Ta3W in Immm
functional: r2SCAN
shear elastic modulus: 79.9 GPa
Young's modulus (Y): 215 GPa
Poisson ratio (ν): 0.34
density ρ: 17.3 g/cc
modulus of hydrostatic compression: 227 GPa
universal anisotropy index A^U: 0.12

tetragonal Mg-Nb-Ir compound MgNb4Ir5 in P4/mmm
functional: r2SCAN
shear elastic modulus: 95.0 GPa
Young's modulus (Y): 251 GPa
Poisson ratio (ν): 0.32
density ρ: 14.4 g/cc
modulus of hydrostatic compression: 231 GPa
universal anisotropy index A^U: 0.32

monoclinic lithium manganese oxide (LiMn2O4) in C2/m
functional: r²SCAN+U
shear elastic modulus: 66.7 GPa
Young's modulus (Y): 171 GPa
Poisson ratio (ν): 0.28
density ρ: 4.26 g/cc
modulus of hydrostatic compression: 132 GPa
universal anisotropy index A^U: 0.72
expt.: LiMn2O4 (cubic spinel, Fd-3m): bulk modulus 119 GPa (powder, 300 K, high-pressure synchrotron XRD); LiMn2O4 (phase not stated): Young's modulus 95.73 GPa (polycrystal, highly (111)-oriented wafer); LiMn2O4 (spinel, Fd-3m): density 4.2 g/cm³ (theoretical density)

monoclinic La4AsPSe2 in P2/m
functional: r²SCAN+rVV10
shear elastic modulus: 42.4 GPa
Young's modulus (Y): 107 GPa
Poisson ratio (ν): 0.26
density ρ: 6.00 g/cc
modulus of hydrostatic compression: 75.1 GPa
universal anisotropy index A^U: 1.5

orthorhombic potassium manganese oxide (K2MnO4) in Pnma
functional: r2SCAN
shear elastic modulus: 14 GPa
Young's modulus (Y): 36 GPa

orthorhombic titanium indium oxide (Ti3InO) in Cmcm
functional: r2SCAN
shear elastic modulus: 65.1 GPa
Young's modulus (Y): 169 GPa
Poisson ratio (ν): 0.30
density ρ: 6.13 g/cc
modulus of hydrostatic compression: 141 GPa
universal anisotropy index A^U: 0.41

tetragonal Y-Ru-Ag compound Y2RuAg in P4/mmm
functional: r2SCAN
shear elastic modulus: 36 GPa
Young's modulus (Y): 95 GPa

orthorhombic Ni-Pt-Cu compound NiPtCu in Imm2
functional: r2SCAN
shear elastic modulus: 70.0 GPa
Young's modulus (Y): 188 GPa
Poisson ratio (ν): 0.34
density ρ: 13.8 g/cc
modulus of hydrostatic compression: 194 GPa
universal anisotropy index A^U: 0.81

cubic Sc-Co-Ir compound Sc2CoIr in Fm-3m
functional: r2SCAN
shear elastic modulus: 71.5 GPa
Young's modulus (Y): 183 GPa
Poisson ratio (ν): 0.28
density ρ: 8.77 g/cc
modulus of hydrostatic compression: 139 GPa
universal anisotropy index A^U: 0.00

V2RuIr in P21/m
functional: r2SCAN
shear elastic modulus: 103 GPa
Young's modulus (Y): 274 GPa
Poisson ratio (ν): 0.33
density ρ: 12.1 g/cc
modulus of hydrostatic compression: 264 GPa

orthorhombic niobium iron phosphide (NbFeP) in Pnma
functional: r2SCAN
shear elastic modulus: 150 GPa
Young's modulus (Y): 379 GPa
Poisson ratio (ν): 0.26
density ρ: 7.91 g/cc
modulus of hydrostatic compression: 265 GPa
universal anisotropy index A^U: 0.10

W4O4(PO4)5 in Cc
functional: r²SCAN+U
shear elastic modulus: 34.5 GPa
Young's modulus (Y): 85.6 GPa
Poisson ratio (ν): 0.24
density ρ: 4.44 g/cc
modulus of hydrostatic compression: 52.3 GPa
universal anisotropy index A^U: 1.5

CuMnVO4 in Cmcm
functional: r²SCAN+U
shear elastic modulus: 43 GPa
Young's modulus (Y): 116 GPa

orthorhombic calcium gold indium silicide (Ca2Au3In4Si2) in Cmmm
functional: r2SCAN
shear elastic modulus: 26.5 GPa
Young's modulus (Y): 71.1 GPa
Poisson ratio (ν): 0.34
density ρ: 7.87 g/cc
modulus of hydrostatic compression: 72.4 GPa
universal anisotropy index A^U: 0.44

orthorhombic La5Si3N9 in Cmce
functional: r2SCAN
shear elastic modulus: 79.6 GPa
Young's modulus (Y): 202 GPa
Poisson ratio (ν): 0.27
density ρ: 6.14 g/cc
modulus of hydrostatic compression: 144 GPa
universal anisotropy index A^U: 0.12

tetragonal niobium nickel arsenide (NbNi4As2) in P42/mnm
functional: r2SCAN
shear elastic modulus: 68 GPa
Young's modulus (Y): 184 GPa

orthorhombic calcium magnesium antimonide (Ca2MgSb2) in Pnma
functional: r²SCAN+rVV10
shear elastic modulus: 25 GPa
Young's modulus (Y): 62 GPa

cubic tin antimonide (Sn3Sb4) in P-43m
functional: r²SCAN+rVV10
shear elastic modulus: 18.2 GPa
Young's modulus (Y): 46.5 GPa
Poisson ratio (ν): 0.28
density ρ: 5.84 g/cc
modulus of hydrostatic compression: 34.6 GPa
universal anisotropy index A^U: 0.33

hexagonal Zr-Co-Au compound Zr3Co2Au3 in P-62m
functional: r2SCAN
shear elastic modulus: 66.6 GPa
Young's modulus (Y): 174 GPa
Poisson ratio (ν): 0.30
density ρ: 11.8 g/cc
modulus of hydrostatic compression: 147 GPa
universal anisotropy index A^U: 0.05

tetragonal Li2AlBS4 in I-4
functional: r2SCAN
shear elastic modulus: 30 GPa
Young's modulus (Y): 78 GPa

triclinic CsLi7(P2O7)2 in P-1
functional: r2SCAN
shear elastic modulus: 34.0 GPa
Young's modulus (Y): 85.0 GPa
Poisson ratio (ν): 0.25
density ρ: 2.81 g/cc
modulus of hydrostatic compression: 55.4 GPa
universal anisotropy index A^U: 0.20

orthorhombic GeSbSe in Pnna
functional: r²SCAN+rVV10
shear elastic modulus: 12 GPa
Young's modulus (Y): 31 GPa

ludwigite-type Ni2AlO2(BO3)
functional: r²SCAN+U
shear elastic modulus: 98 GPa
Young's modulus (Y): 253 GPa

La3Pd3Au2 in P-62m
functional: r2SCAN
shear elastic modulus: 28.8 GPa
Young's modulus (Y): 77.8 GPa
Poisson ratio (ν): 0.35
density ρ: 9.94 g/cc
modulus of hydrostatic compression: 87.9 GPa
universal anisotropy index A^U: 0.10